The element rubidium has an atomic electron affinity of 0.49 eV. The measured atomic electron affinity of rhodium is 1.14 eV.